Simulation summary

We ran r2SCAN meta-GGA on cubic molybdenum iron nitride Mo4Fe2N in Fd-3m, #227 and found that its mean atoms-in-molecules (AIM) basin volume for Mo is 14.5 Å³, its mean atoms-in-molecules (AIM) basin volume for Fe is 11.6 Å³ and its mean atoms-in-molecules (AIM) basin volume for N is 9.1 Å³. When orthorhombic intermetallic HfCuGa in Pnma, #62 (lattice fixed to that of HfCuSi) is calculated with r2SCAN meta-GGA, the R(589 nm) is 50.83 %, the index of refraction n for 589 nm light is 2.759, the optical constant k at λ = 589 nm is 2.884, the index of refraction n for 193 nm light is 2.013 and the optical constant k at λ = 193 nm is 2.305. We ran r2SCAN+rVV10 with HSE06 band edges on Vac_{H} in triclinic Rb2(C6HO4Cl2)2(C6H2O4Cl2)·6H2O in P-1, #2 (2i site at (0.09, 0.22, 0.41), in equilibrium with the host's decomposition products) (remark: further charges may be stable) and found that its E_form (EF at midgap) is 1.29 eV. We ran r2SCAN meta-GGA on iridium-193 Mössbauer spectra of orthorhombic intermetallic CaIr6In6 in Immm, #71 and found that its mean IS (vs. metallic Ir) is -0.81 mm/s. When monoclinic AgGaTeSe in Cc, #9 is calculated with r2SCAN meta-GGA, the powder SHG coefficient is 88.6 pm/V, the d_max for E(2ω) ∥ E(ω) is 147 pm/V and the Miller's delta is 0.180 pm/V. When tetragonal intermetallic SrCo2Sn2 in I4/mmm, #139 is calculated with HSE06 hybrid DFT, the ΔEf is 0.04 eV atom⁻¹. When monoclinic Ca2CoSbO6 in P2_1/c, #14 is calculated with r2SCAN+U, the average Ca vibrational frequency ωav is 217 cm-1, the average Co vibrational frequency ωav is 237 cm-1, the average Sb vibrational frequency ωav is 241 cm-1 and the average O vibrational frequency ωav is 416 cm-1. When trigonal intermetallic SrMgZn2Al2 in P-3m1, #164 is calculated with r2SCAN meta-GGA, the asymmetry parameter η of the Zn EFG tensor is 0.00, the abs(CQ) for Zn is 13.7 MHz, the highest Zn NQR frequency is 4.12 MHz, the principal EFG component Vzz at the Al site is 2.41 ×10²¹ V/m², the asymmetry parameter η of the Al EFG tensor is 0.00 and the abs(CQ) for Al is 8.56 MHz. When trigonal Pr2CF2 in P-3m1, #164 is calculated with r2SCAN+rVV10, the ρ_calc is 6.40 g/cm^3 and the E_hull (compound itself excluded from the hull) is -13 meV/atom. We ran HSE06 hybrid DFT on monoclinic As2TeSe2 in C2/m, #12 and found that its computed direct gap Eg^dir is 1.13 eV, its bandgap calculated with spin–orbit coupling (SOC) is 0.92 eV and its computed direct gap Eg,dir with spin-orbit coupling included is 1.07 eV. Experiment gives As2TeSe2 (amorphous) an optical gap of 1.01 eV (optical absorption edge). When rhombohedral Pb3GeSi6 in R3m, #160 is calculated with DFT (PBEsol), the lowest optical phonon frequency at Γ (imaginary shown as negative) is 26.60 cm-1. We ran r2SCAN meta-GGA on YMnC2 in Amm2 and found that its net magnetization is 0.62 Bohr magnetons per atom. We ran optB88-vdW on orthorhombic intermetallic Zr2Pd in Fmmm, #69 and found that its atomic volume is 20.1 Å^3/atom. Measurements on Zr2Pd (I4/mmm) find a volume of 19.87 Å³/atom (diffraction). When Tl2CdBr2F2 in I4/mmm is calculated with r2SCAN+rVV10, the n(Tl 6s) per atom summed over filled states is 1.9, the occupied Tl 6s band center relative to the valence band maximum is -3.16 eV, the n(Tl 6p) per atom summed over filled states is 0.6, the occupied Tl 6p band center relative to the valence band maximum is -2.68 eV, the n(Cd 4d) per atom summed over filled states is 10 and the occupied Cd 4d band center relative to the valence band maximum is -7.19 eV. We ran DFT (PBEsol) on orthorhombic Mg3YLu2Rh2Au in Amm2, #38 and found that its density of electronic states g(E) within roughly 0.2 eV on either side of the Fermi level is 0.580 states/eV per atom. When SmScAs2 in R-3m is calculated with DFT-LDA, the net magnetization is 1.31 Bohr magnetons per atom.